Within DFT (r2SCAN), PbFe2La (space group P6_3/mmc) (remark: doubtful) is found to have a second-order elastic constant C44 of 22.31 GPa, a mL (most magnetic element) of 0.088 μ_B, a ν_VRH of 0.337, a speed of sound (longitudinal, polycrystalline) of 3.430 km s⁻¹, a S-wave velocity of the polycrystalline material of 1.703 km s⁻¹ and a Debye temperature (elastic) of 200.3 K.
Within rigid-ion Morse (force field), MgCa2O3 (space group P-3m1) is found to have a second-order elastic constant C44 of 86.50 GPa, a ν_VRH of 0.290, a speed of sound (longitudinal, polycrystalline) of 7.899 km s⁻¹, a S-wave velocity of the polycrystalline material of 4.293 km s⁻¹ and a Debye temperature (elastic) of 618.8 K.
SrRaSTe (space group R3m) was studied in PET-MAD-S 1.6 (machine-learned potential), where its second-order elastic constant C44 equals 26.54 GPa, its ν_VRH equals 0.299, its speed of sound (longitudinal, polycrystalline) equals 3.408 km s⁻¹, its S-wave velocity of the polycrystalline material equals 1.825 km s⁻¹ and its Debye temperature (elastic) equals 182.9 K.
Au2Ta3 (space group I4/mmm) was studied in EAM (force field) (remark: doubtful: it relaxed to a cell whose proportions differ from the given one's by over 8%), where its second-order elastic constant C44 equals 65.05 GPa, its ν_VRH equals 0.375, its speed of sound (longitudinal, polycrystalline) equals 3.564 km s⁻¹, its S-wave velocity of the polycrystalline material equals 1.595 km s⁻¹ and its Debye temperature (elastic) equals 203.5 K.
Within EAM (force field), TiCo2Pt (space group P4/mmm) (remark: doubtful: it relaxed to a cell whose proportions differ from the given one's by over 8%) is found to have a second-order elastic constant C44 of 100.5 GPa, a ν_VRH of 0.356, a speed of sound (longitudinal, polycrystalline) of 4.968 km s⁻¹, a S-wave velocity of the polycrystalline material of 2.349 km s⁻¹ and a Debye temperature (elastic) of 331.5 K.
Ba2P (space group Fm-3m) was studied in hybrid DFT (HSE06), where its second-order elastic constant C44 equals 9.18 GPa, its ν_VRH equals 0.303, its speed of sound (longitudinal, polycrystalline) equals 3.304 km s⁻¹, its S-wave velocity of the polycrystalline material equals 1.756 km s⁻¹ and its Debye temperature (elastic) equals 174.4 K.
Ta3Nb3In2 (space group I4mm) was studied in MACE-MPA-0 (machine-learned potential), where its second-order elastic constant C44 equals 73.61 GPa, its ν_VRH equals 0.336, its speed of sound (longitudinal, polycrystalline) equals 4.308 km s⁻¹, its S-wave velocity of the polycrystalline material equals 2.143 km s⁻¹ and its Debye temperature (elastic) equals 268.3 K.
Within SevenNet-0 (machine-learned potential), Mo4TaCN4 (space group P3m1) is found to have a second-order elastic constant C44 of 93.31 GPa, a ν_VRH of 0.348, a speed of sound (longitudinal, polycrystalline) of 6.949 km s⁻¹, a S-wave velocity of the polycrystalline material of 3.354 km s⁻¹ and a Debye temperature (elastic) of 513.1 K.
Al3CoNi2 (space group P4/mmm) was studied in MACE-MPA-0 (machine-learned potential), where its second-order elastic constant C44 equals 121.9 GPa, its ν_VRH equals 0.296, its speed of sound (longitudinal, polycrystalline) equals 6.916 km s⁻¹, its S-wave velocity of the polycrystalline material equals 3.721 km s⁻¹ and its Debye temperature (elastic) equals 542.1 K.
Within MACE-MPA-0 (machine-learned potential), Pt3SrP (space group I4mm) is found to have a second-order elastic constant C44 of 39.74 GPa, a ν_VRH of 0.366, a speed of sound (longitudinal, polycrystalline) of 3.661 km s⁻¹, a S-wave velocity of the polycrystalline material of 1.684 km s⁻¹ and a Debye temperature (elastic) of 213.0 K. When Pt3SrP (tetragonal distorted antiperovskite (antipolar), P4/nmm) is measured, the Debye temperature is 190 K (ceramic, calorimetric, specific heat in 9 T field).
Within DFT (r2SCAN), Cu4CoNb (space group F-43m) (on the lattice of NbIrCu4) is found to have a second-order elastic constant C44 of 74.58 GPa, a max. atomic spin moment ms of 1.728 μ_B, a ν_VRH of 0.300, a speed of sound (longitudinal, polycrystalline) of 5.438 km s⁻¹, a S-wave velocity of the polycrystalline material of 2.907 km s⁻¹ and a Debye temperature (elastic) of 415.1 K.
PdZrHfMg (space group P4mm) was studied in PET-MAD-S 1.6 (machine-learned potential), where its second-order elastic constant C44 equals 64.09 GPa, its ν_VRH equals 0.284, its speed of sound (longitudinal, polycrystalline) equals 4.054 km s⁻¹, its S-wave velocity of the polycrystalline material equals 2.225 km s⁻¹ and its Debye temperature (elastic) equals 271.8 K.
Mg2TaTi3C2 (space group P3m1) was studied in PET-MAD-S 1.6 (machine-learned potential), where its second-order elastic constant C44 equals 51.89 GPa, its ν_VRH equals 0.239, its speed of sound (longitudinal, polycrystalline) equals 6.156 km s⁻¹, its S-wave velocity of the polycrystalline material equals 3.606 km s⁻¹ and its Debye temperature (elastic) equals 480.9 K.
Pt8Te (space group I4/mmm) was studied in PET-OMat-S (machine-learned potential), where its second-order elastic constant C44 equals 44.94 GPa, its ν_VRH equals 0.440, its speed of sound (longitudinal, polycrystalline) equals 3.545 km s⁻¹, its S-wave velocity of the polycrystalline material equals 1.164 km s⁻¹ and its Debye temperature (elastic) equals 155.4 K.
Within MACE-MPA-0 (machine-learned potential), InSc2YN4 (space group P4/mmm) is found to have a second-order elastic constant C44 of 142.0 GPa, a ν_VRH of 0.199, a speed of sound (longitudinal, polycrystalline) of 7.930 km s⁻¹, a S-wave velocity of the polycrystalline material of 4.860 km s⁻¹ and a Debye temperature (elastic) of 684.1 K.
CdBaO2 (space group P3_121) was studied in CAM-B3LYP, where its second-order elastic constant C44 equals 21.36 GPa, its highest zone-center phonon frequency of the computed cell equals 565.4 cm-1, its ν_VRH equals 0.368, its speed of sound (longitudinal, polycrystalline) equals 4.271 km s⁻¹, its S-wave velocity of the polycrystalline material equals 1.950 km s⁻¹ and its Debye temperature (elastic) equals 242.0 K.